At the r2SCAN level, CaHI in P4/nmm shows an effective hole mass mh* along the direction of largest mass of 2.22 m0, a VB1–VB2 splitting at the VBM of 0.42 eV, a minimum CB to CB+1 separation ΔE_min around the CBM of 0.00 eV, a minimum VB1–VB2 splitting over states near the VBM of 0.30 eV and an avg. in-plane mh* from r2SCAN of 2.22 m0.

According to optB86b-vdW, monoclinic Lu2SnBr8 in C2/m has a magnetic moment per atom of 0.00 μB/atom.

According to PBE, WVC2 in P-4m2 has an atomic volume of 12.3 Å^3/atom.

According to HSE06, CaGaSiH in P3m1 (+1.5% biaxial strain in the (0001) plane) has a computed lowest direct bandgap of 1.643 eV.

According to anisotropic Eliashberg theory in PBEsol, cubic BiPtTe in P2_13 has a Tc (aniso. Eliashberg) of 1.2 K. In the lab, BiPtTe (C2, Pa-3) shows a superconducting temperature of 1.15 K.

According to r2SCAN, hexagonal Mg2CuZn3 in P6_3/mmc has an integrated solar absorptance A_sol of an optically flat surface of 24 %, a plasmonic FOM (−Re ε/Im ε) at 300 nm of 1.51, a reflectance at 300 nm of 71 %, a T_vis (daylight, 10 nm thick film) of 16 % and a ΔR between polarizations at 300 nm of 0 points.

According to DFT (r2SCAN), rhombohedral La2NiMnO6 in R-3 (start: r²SCAN) has a r2SCAN mean-field band gap underlying one-shot GW of 1.71 eV.

At the r2SCAN+rVV10 level, beta-ZnP2 in P2_1/c shows a computed VBM–CBM gap of 0.94 eV. Measurements on ZnP2 (P21/c) find a band gap of 1.6 eV (a direct gap, at an unstated temperature, from exciton absorption spectra).

At the r2SCAN+rVV10 level, Cs2CoCrS4 in C2/m shows a site magnetic moment (max.) of 1.88 μB, a magnetization of 0.00 T and an energy gain of the FM state over the most stable alternative spin configuration of -147 meV per magnetic atom.

According to PBEsol, Si2GeSn in Fmm2 (-1% uniaxial strain along [010]) has a compression modulus of 65 GPa.

According to PBEsol, cubic Zn4OsN4 in P-43m has an atomic volume of 12.5 Å^3/atom.

According to PBEsol, δ-Pd2Al3 in P-3m1 has a phonon-limited basal-plane resistivity at room temperature of 5.763 uOhm cm, a ρc (phonon-limited, 300 K) of 7.839 uOhm cm, an electron-phonon coupling parameter of 0.192 and an electronic MFP λe (T = 300 K) of 24.39 nm.

At the PBE+D3(BJ) level, PbSnSb2 in R3m (at 2 GPa) shows a computed VBM–CBM gap of 0.00 eV.

At the G0W0 from HSE06 level, CrSbO4 in Cmmm shows a minimum spin-conserving direct band gap (HSE06+G0W0) of 3.80 eV, an exchange splitting of the conduction band minimum from G0W0 on top of HSE06 of 0.00 eV, a HSE06+G0W0 band gap of 3.66 eV and an exchange splitting of the valence band maximum from G0W0 on top of HSE06 of 0.00 eV.

At the LDA level, CaPbTe2 in P4/mmm (+2.4% biaxial strain in the (001) plane, other dimensions held) shows a computed lowest direct bandgap of 0.873 eV.

At the HSE06 level, the Cl_{Se} defect (site 2 of 3) in trigonal W2SSe3 in P3m1 (site fraction 1/12) shows a computed energy gap between occupied and unoccupied states of 0.000 eV.